Calculated properties

When rhombohedral calcium tantalum oxide (Ca3TaO6) (R-3, #148) is calculated with DFT-r2SCAN, the bulk modulus K is 110 GPa. When tetragonal Mg-Ga compound Mg7Ga (I4/mmm, #139) is calculated with DFT-r2SCAN, the bulk modulus K is 42 GPa. When monoclinic silver gold telluride (AgAuTe4) (P2/c, #13) is calculated with r2SCAN0, Reuss's bound, as under hydrostatic pressure, the bulk modulus K is 30 GPa. As measured, it has a bulk modulus of 41.1 GPa (low-pressure monoclinic P2/c, single crystal, 300 K, high-pressure XRD). We ran DFT-r2SCAN on tetragonal Ta-Mo-Pt compound Ta5MoPt2 (P-4m2, #115) and found that its bulk modulus K is 245 GPa.